{"formula": "rhombohedral Bi2PbS4", "sg": "R-3m, #166", "case": "-1% biaxial strain in the (0001) plane", "xc": "vdW-DF-C09", "cell volume per atom [Å³ per atom]": 25.4, "lab value": "unstrained Bi2PbS4 (Pnma): volume 24.86 Å³/atom (diffraction)"}
{"formula": "cubic inverse perovskite Ca3SiO", "xc": "DFT (PBEsol)", "cell volume per atom [Å³ per atom]": 20.2, "lab value": "Ca3SiO (Pnma): volume 20.98 Å³/atom (diffraction)"}
{"formula": "orthorhombic BeZnSe2", "sg": "Pmn21, #31", "xc": "DFT (r2SCAN)", "cell volume per atom [Å³ per atom]": 19.9}
{"formula": "orthorhombic Ti2PbSrO6", "sg": "Pmm2, #25", "xc": "DFT (r2SCAN)", "cell volume per atom [Å³ per atom]": 12.3}
{"formula": "Cs2HgClBr3", "sg": "Immm", "case": "+1% biaxial strain in the (100) plane", "xc": "DFT (r2SCAN)", "cell volume per atom [Å³ per atom]": 39.4}
{"formula": "tetragonal Ir4TiSc3", "sg": "P4/mmm, #123", "xc": "DFT (r2SCAN)", "cell volume per atom [Å³ per atom]": 16.2}
{"formula": "hexagonal AuCaB", "sg": "P-6m2, #187", "xc": "r2SCAN+rVV10", "cell volume per atom [Å³ per atom]": 18.0}
{"formula": "trigonal Zn3CdBe2Se6", "sg": "P3m1, #156", "xc": "PET-OMat-S (machine-learned potential)", "cell volume per atom [Å³ per atom]": 22.4}
{"formula": "trigonal TlLiGeF6", "sg": "P312, #149", "xc": "DFT (r2SCAN)", "cell volume per atom [Å³ per atom]": 15.4}
{"formula": "tetragonal Ga2Ag6Ca", "sg": "P4/mmm, #123", "xc": "HSEsol+SOC", "cell volume per atom [Å³ per atom]": 18.5}
{"formula": "ScNbAl4", "sg": "F-43m", "xc": "r2SCAN-L", "cell volume per atom [Å³ per atom]": 16.5}
{"formula": "orthorhombic LiBH4", "xc": "HSE06+D3", "cell volume per atom [Å³ per atom]": 7.8}